PBEsol+DMFT predicts that MgNi2 (Pnma) has an electronic heat capacity coefficient γ of 10.323 mJ/(mol K²). PBEsol+DMFT predicts that TiB3N4 (Pm) has an electronic heat capacity coefficient γ of 4.832 mJ/(mol K²). PBEsol+DMFT predicts that CoPt3Ni3 (Imm2) has an electronic heat capacity coefficient γ of 89.81 mJ/(mol K²). PBEsol+DMFT predicts that Sc2NiIr (Cmmm) has an electronic heat capacity coefficient γ of 4.900 mJ/(mol K²). PBEsol+DMFT gives Ti2GaSb3 (P-4m2) an electronic heat capacity coefficient γ of 6.912 mJ/(mol K²). PBEsol+DMFT gives FeMn (Pmma) an electronic heat capacity coefficient γ of 8.484 mJ/(mol K²). PBEsol+DMFT gives Y2Ni2Ga (Immm) an electronic heat capacity coefficient γ of 8.325 mJ/(mol K²). PBEsol+DMFT gives Sc4TiCd5 (P4/mmm) (biaxially strained by -1% in the (110) plane) an electronic heat capacity coefficient γ of 29.56 mJ/(mol K²). PBEsol+DMFT predicts that LaTiP2 (R-3m) (on the lattice of LaScP2) has an electronic heat capacity coefficient γ of 8.436 mJ/(mol K²). PBEsol+DMFT predicts that TiAl3-type Pd3In (I4/mmm) has an electronic heat capacity coefficient γ of 2.908 mJ/(mol K²). PBEsol+DMFT predicts that Zr7TiO4 (P3m1) has an electronic heat capacity coefficient γ of 9.59 mJ/(mol K²). PBEsol+DMFT gives Pt5Ni4 (C2/m) an electronic heat capacity coefficient γ of 64.188 mJ/(mol K²). PBEsol+DMFT gives YFeZn5 (P4/mmm) (remark: not the ground state) an electronic heat capacity coefficient γ of 34.167 mJ/(mol K²). PBEsol+DMFT predicts that Ti2Co2Al (Immm) has an electronic heat capacity coefficient γ of 8.965 mJ/(mol K²). PBEsol+DMFT predicts that ScNi4Zn (F-43m) (biaxially strained by -0.75% in the (001) plane) has an electronic heat capacity coefficient γ of 12.180 mJ/(mol K²). PBEsol+DMFT predicts that MnCo2 (Cmcm) has an electronic heat capacity coefficient γ of 12.555 mJ/(mol K²). PBEsol+DMFT predicts that D019 Fe3Ga (under uniaxial strain of +1% in the [0001] direction) has an electronic heat capacity coefficient γ of 83.20 mJ/(mol K²). PBEsol+DMFT predicts that TiMoN (Pmn21) has an electronic heat capacity coefficient γ of 4.470 mJ/(mol K²). PBEsol+DMFT predicts that the (110) surface plane of V3Fe2 (P4/mmm) (d_slab = 4.1 Å) has an electronic heat capacity coefficient γ of 18.210 mJ/(mol K²). PBEsol+DMFT predicts that MoZrCN (P4mm) has an electronic heat capacity coefficient γ of 6.572 mJ/(mol K²). PBEsol+DMFT predicts that Ta4Mn (I4/m) has an electronic heat capacity coefficient γ of 10.510 mJ/(mol K²). PBEsol+DMFT predicts that Co2Pt2Cu3 (R3m) has an electronic heat capacity coefficient γ of 117.32 mJ/(mol K²). PBEsol+DMFT predicts that TaCo2 (Fd-3m) (+1.5% biaxial strain parallel to (001), zero out-of-plane strain) has an electronic heat capacity coefficient γ of 18.705 mJ/(mol K²). PBEsol+DMFT gives Ni6CoAl (P4/mmm) an electronic heat capacity coefficient γ of 97.12 mJ/(mol K²). PBEsol+DMFT gives CoPt6Ni5 (Cmmm) an electronic heat capacity coefficient γ of 98.77 mJ/(mol K²). PBEsol+DMFT predicts that Ta2NiPtSi2 (P-4m2) has an electronic heat capacity coefficient γ of 14.358 mJ/(mol K²). Measurements on CoSi (P213) find a Sommerfeld coefficient of 1 mJ/(mol K²) (at a low temperature, from the heat capacity, on a single crystal). PBEsol+DMFT predicts that CsCl-type CoSi (Pm-3m) (+4.5% shear strain between [001] and [110]) has an electronic heat capacity coefficient γ of 6.588 mJ/(mol K²). PBEsol+DMFT predicts that ZrRuNiGa (F-43m) has an electronic heat capacity coefficient γ of 8.808 mJ/(mol K²). PBEsol+DMFT predicts that Ni3AgCoCuSn2 (Pm) has an electronic heat capacity coefficient γ of 22.464 mJ/(mol K²). PBEsol+DMFT predicts that TiWInC (P-6m2) has an electronic heat capacity coefficient γ of 5.216 mJ/(mol K²). PBEsol+DMFT predicts that TiHfSb (I4/mmm) has an electronic heat capacity coefficient γ of 9.681 mJ/(mol K²). PBEsol+DMFT gives Co2Ni2SnSi (Pmc21) an electronic heat capacity coefficient γ of 18.996 mJ/(mol K²).